According to r2SCAN+rVV10, Sn3As [Pmm2] has an average volume per atom of 26.4 Å^3/atom.
According to r²SCAN, Mn2Pd3 [I4/mmm] has an average volume per atom of 14.8 Å^3/atom.
At the r²SCAN level, MgSc2SnO6 [R3] shows an average volume per atom of 11.5 Å^3/atom.
At the r2SCAN+U level, Mo2 Na1 O8 Ru1 [C2/m] shows an average volume per atom of 14.6 Å^3/atom.
At the r2SCAN+rVV10 level, C4H16N10O6Se [P-1] shows an average volume per atom of 8.8 Å^3/atom. When C4H16N10O6Se (P-1) is measured, the volume is 9.23 Å³/atom (120 K, diffraction).
According to r²SCAN, Rh2 Sn1 Tb1 [I4/mmm] has an average volume per atom of 18.1 Å^3/atom.
At the GGA-PBEsol level, Ag1 O8 S2 Y1 [C2/m] shows an average volume per atom of 15.6 Å^3/atom.
At the HSE06+D3 level, As3 Sb5 Se12 [Pm] shows an average volume per atom of 26.7 Å^3/atom.
According to GGA-PBEsol, BiPO4 [Cmcm] (at 8 GPa) has an average volume per atom of 12.4 Å^3/atom. Measurements on BiPO4 (P21/m) at ambient pressure find a volume of 13.44 Å³/atom (diffraction).
At the r²SCAN level, ZrCu12 [I4/mmm] shows an average volume per atom of 12.5 Å^3/atom.
According to r²SCAN, YSc3Ag2 [Pmc21] has an average volume per atom of 23.1 Å^3/atom.
According to r²SCAN, O7 V2 Y2 [Fd-3m] has an average volume per atom of 11.4 Å^3/atom.